crystal  space group  case  functional  remark  calculated E$_{gap}$ [eV]  measured
trigonal ZrSnS$_2$Se$_2$  P3m1, no. 156  (0001)-plane biaxial strain: +1.2%  r2SCAN+D3(BJ)  -  0.93  -
rhombohedral CsIr(PO$_4$)$_2$  R-3, no. 148  -  DFT-HSE06  -  1.04  -
monoclinic Ba$_2$CuMoO$_6$  C2/m, no. 12  -  DFT-r2SCAN  -  1.10  -
W3B4  Immm  -  r2SCAN+rVV10  -  0.00  -
monoclinic Rb$_2$Cu$_2$SnTe$_4$  C2/c, no. 15  -  DFT-HSE06  -  1.28  -
rhombohedral Rb$_2$Pu$_3$TiO$_{12}$  R-3m, no. 166  -  DFT-HSE06  -  2.25  -
tetragonal RbNaS  P4/nmm, no. 129  -  DFT-HSE06  -  3.38  -
HfMoS3Te  P3m1  -0.8% biaxial strain in the (0001) plane  DFT-HSE06  -  0.00  -
trigonal Ti$_9$Al$_3$C$_2$N  P-3m1, no. 164  -  DFT (LDA)  -  0.00  -
tetragonal ordered Rb$_2$S$_{0.5}$Se$_{0.5}$  P4/mmm, no. 123  (101) slab, film thickness 4.5 Å  HISS  -  2.57  -
ZnNiO2  R-3m  -  DFT-HSE06  -  3.32  -
rhombohedral Au$_2$CuZn$_4$  R-3m, no. 166  (0001) slab, film thickness 6.8 Å  HSEsol  -  0.00  -
trigonal B$_2$Al$_4$Sb$_3$As$_3$  P3m1, no. 156  -  DFT-HSE06  -  0.67  -
orthorhombic Ba(OH)Br  Pnma, no. 62  -  GW (G0W0 from r2SCAN)  -  7.03  -
monoclinic Ba$_3$PoO$_6$  P2$_1$/c, no. 14  -  DFT-HSE06  -  3.31  -
triclinic CaCo$_3$(CO$_3$)$_4$  P1, no. 1  -  DFT-HSE06  -  4.78  -
triclinic Mg$_2$B$_2$O$_5$  -  -  DFT-HSE06  -  7.17  -
cubic RuCoGa$_2$  Fm-3m, no. 225  -  DFT (LDA)  -  0.00  -
tetragonal ordered BaS$_{0.5}$Se$_{0.5}$  P4/mmm, no. 123  lattice fixed to that of Sr$_2$SSe  SCAN0  -  3.45  -
C14H28CoN2O16P4  P-1  -  DFT-HSE06  -  4.99  -
orthorhombic CClF$_3$  Cmc2$_1$, no. 36  3 GPa  HSE06+D3  -  8.82  -
CaZrRuO6  P-31c  -  DFT-HSE06  -  0.50  -
trigonal MnGa$_2$S$_4$  P-3m1, no. 164  -  rVV10  not the ground state  0.00  MnGa2S4 (I-4): band gap = 3.47 eV (single crystal, in the basal plane, spectroscopic ellipsometry)
Ca2AuGe2  C2/m  (010) surface, 4.4 Å film  DFT-HSE06  -  0.00  -
α-PbAlO(BO$_3$)  -  -  HSE06+D3  -  3.93  -
orthorhombic CaCr$_2$Bi$_2$  Pmma, no. 51  -  DFT-r2SCAN  -  0.00  -
rhombohedral LuIn(BO$_3$)$_2$  R-3, no. 148  -  DFT-r2SCAN  -  4.51  -
monoclinic EuMoH$_5$  P2$_1$/m, no. 11  -  DFT-HSE06  -  0.53  -
monoclinic CaPd$_3$P$_2$  C2/m, no. 12  -  DFT-r2SCAN  -  0.00  -
orthorhombic Cs$_2$OSeCl$_4$  Cmcm, no. 63  -  DFT-HSE06  -  4.01  -
orthorhombic ordered Sn$_{0.5}$Ge$_{0.4}$Si$_{0.1}$  Imm2, no. 44  6 GPa  DFT-PBEsol  -  0.00  -
orthorhombic Gd$_2$HfO$_5$  Cmcm, no. 63  -  DFT-HSE06  -  5.43  -